DFT results

Formula & Symmetry & Case & experiment & Functional & Remark & Result \\
\hline
orthorhombic Ba1 Se4 Y2 & Pnma & - & - & r2SCAN + SOC & - & r²SCAN energy gap with spin-orbit interaction 1.68 eV \\
triclinic Ti$_2$(SO$_4$)$_3$ (titanium(III) sulfate) & P$\bar{1}$ & - & - & r2SCAN+U & - & mean net atomic charge of Ti from Bader analysis 2.20 e; mean net atomic charge of S from Bader analysis 4.16 e; mean net atomic charge of O from Bader analysis -1.41 e \\
rhombohedral Bi3 K3 S8 U1 & R$\bar{3}$m & - & - & r2SCAN+rVV10 shifted to the HSE06 gap & - & calculated blueshift of the absorption onset from the bandgap 0.70 eV; absorption threshold for vertical transitions at α = 10 μm⁻¹ 4.18 eV; α$_{direct}$ at λ = 589 nm 0.00 per μm; limiting efficiency of a 0.5-micrometre-thick solar cell based on the direct absorption spectrum 4.6 % \\
orthorhombic Ca1 La4 P5 & Immm & - & - & r2SCAN+rVV10 & - & maximum ρλ over the transport axes 42.4 ×10⁻¹⁶ Ω m² \\
cubic Bi2 C1 La6 & Fm$\bar{3}$m & - & - & r2SCAN+rVV10 & - & saturation magnetization 0.13 T \\
orthorhombic At1 Cl5 Zr2 & Amm2 & - & - & r2SCAN+rVV10 & - & CBM effective mass 2.10 mₑ \\
orthorhombic Ba8 O24 Sb4 Zr3 & Cmmm & ion: Cu, by: interstitial, directions: 1 & - & a search for hops corrected in HSE06 (with a learned potential, which alone relaxed some or all structures) & - & lowest barrier to long-range interstitial Cu migration with the HSE06 hybrid functional 3.21 eV \\
tetragonal Ag1 Al6 Ba1 & P4/mmm & - & - & r²SCAN & - & minimum Al–Al interatomic distance 2.65 angstrom; shortest Ag–Al bond length 2.66 angstrom; shortest Ba–Al bond length 3.47 angstrom \\
tetragonal As4 Ba4 Ta1 & P4$_2$/nmc & - & - & r2SCAN+rVV10 & - & net μ$_{spin}$ (SOC) 0.93 μB per formula unit \\
tetragonal As1 Co1 Pd1 & P4/nmm & - & - & HSE06 & - & density of electronic states g(E) within roughly 0.2 eV on either side of the Fermi level 0.140 states/eV per atom \\
orthorhombic Al2 F2 Ge1 O4 & Pnma & aluminum monovacancy, under the most favorable growth conditions for the defect & - & r2SCAN with HSE06 band edges & - & defect formation energy E^f for a mid-gap Fermi level 5.29 eV \\
monoclinic As1 In1 Te3 & P2$_1$/m & p-type carriers & - & HSE06 + SOC & - & thermoelectric power at 600 K and a carrier density of 1e+18 cm⁻³ -54 μV/K; thermoelectric power at 600 K and a carrier density of 1e+19 cm⁻³ -2 μV/K; thermoelectric power at 600 K and a carrier density of 1e+20 cm⁻³ 223 μV/K; thermoelectric power at 600 K and a carrier density of 1e+21 cm⁻³ 114 μV/K \\
orthorhombic C1 F3 I1 & Cmce & under 1 GPa & - & r2SCAN+D3(BJ) & - & CBM effective mass 7.59 mₑ \\
tetragonal Ba1 Co1 Ga6 & P4/mmm & - & - & r²SCAN & - & number of electrons in occupied 5p states per Ba atom 5.9; centre of gravity of the occupied Ba 5p states with respect to the Fermi energy -13.42 eV; number of electrons in occupied 3d states per Co atom 7.8; centre of gravity of the occupied Co 3d states with respect to the Fermi energy -2.21 eV; number of electrons in occupied 4s states per Ga atom 1.1; centre of gravity of the occupied Ga 4s states with respect to the Fermi energy -6.52 eV \\
tetragonal In1 Sc2 Y1 & P4/mmm & - & - & r²SCAN & - & imaginary part of the dielectric constant due to interband transitions at 3 eV 8.7; imaginary part of the dielectric constant due to interband transitions at 5 eV 7.9 \\
orthorhombic B6 Cd1 H12 N4 O10 & Fdd2 & (100) face, top layer O (out of CdN$_2$O$_2$), then B (out of NH$_3$BO), O, B, half a layer of H, half a layer of O, half a layer of H, NH$_3$O (out of NH$_3$BO), HB, CdN$_2$O (out of CdN$_2$O$_2$) and HB & - & r2SCAN+rVV10 & - & surface energy σ 0.84 J/m^2 \\
triclinic Ca1 Ni1 O7 P2 & P$\bar{1}$ & - & - & r2SCAN+U & - & largest phonon frequency in the Brillouin zone 1247 cm-1; zone-center wavenumber ν$_{LO}$ of the highest longitudinal mode 1244 cm-1; DOS-weighted average phonon frequency ω$_{av}$ 489 cm-1; Debye temperature from the mean lattice vibrational frequency 938 K; largest phonon DOS gap 159 cm-1; phonon zero-point energy E$_{ZP}$ 90.9 meV atom⁻¹ \\
hexagonal Al2 La1 Rh3 & P6/mmm & - & - & r²SCAN & - & shear modulus of elasticity 73.7 GPa; elastic modulus (E) 189 GPa; Poisson ratio (ν) 0.28; ρ$_{calc}$ 7.97 g/cm³; bulk modulus under hydrostatic loading 146 GPa; universal elastic anisotropy index 0.12 \\
rhombohedral B$_6$P (boron subphosphide) & R$\bar{3}$m & - & shear modulus 205 GPa (polycrystal, derived from nanoindentation modulus and X-ray bulk modulus), Young's modulus 454 GPa (polycrystal, nanoindentation), Poisson's ratio 0.11 (polycrystal, derived from nanoindentation modulus and X-ray bulk modulus), density 2.597 g/cm³ (boron carbide type, 300 K, X-ray), bulk modulus 192 GPa (rhombohedral, alpha-boron related, powder, 300 K, synchrotron X-ray diffraction in diamond anvil cell) & r²SCAN & - & shear modulus of elasticity 203 GPa; elastic modulus (E) 459 GPa; Poisson ratio (ν) 0.13; ρ$_{calc}$ 2.61 g/cm³; bulk modulus under hydrostatic loading 206 GPa; universal elastic anisotropy index 0.02 \\
NbSI & F-43m & - & - & r2SCAN+rVV10 & - & atomisation energy per atom 4.79 eV/atom; ρ$_{calc}$ 5.47 g/cm³; formation enthalpy with spin-orbit coupling -1.020 eV/atom \\
monoclinic Ca3 Hf4 O12 Sr1 & Pm & niobium on the hafnium site, 2c position, (x, y, z) = (0.49, 0.25, 0.96) & - & r2SCAN with HSE06 band edges & further charges may be stable & E$_{ZPL}$ (hole capture, initial charge 0) 4.42 eV; Franck–Condon shift for hole capture at charge 0 1.04 eV; mean energy of the phonons coupled to hole capture by a centre of charge 0 82 meV; lower bound to the Huang-Rhys S factor for hole capture at a centre in charge state 0 12.6; classical barrier ΔE$_b$ for non-radiative hole capture in the 0 charge state 2.75 eV; PL band maximum ħω_max for radiative capture of a VBM hole in charge state 0 3.38 eV \\
orthorhombic C2 Cs1 Na1 & Pbcm & - & - & r²SCAN & - & effective hole mass parallel to a 3.3 mₑ; m*$_h$,b 9.8 mₑ; m*$_h$,∥c 23 mₑ \\
monoclinic Pa1 Rb2 S3 & C2/m & - & - & r2SCAN+rVV10 & - & density-of-states mass of conduction electrons 7.9 mₑ; effective density of states for electrons at T = 300 K 5.6e+20 per cm³; E(next same-spin CB) − E(lowest CB) 0.04 eV; density of states effective mass of holes 31 mₑ; effective density of states at the valence band edge at 300 K 4.3e+21 per cm³; separation of the two highest valence bands in the VBM spin channel 2.14 eV \\
monoclinic Cd3 Cl3 Sb1 & Pm & carriers: both & - & HSE06 with spin-orbit coupling where it matters & - & CBM effective mass 0.27 mₑ \\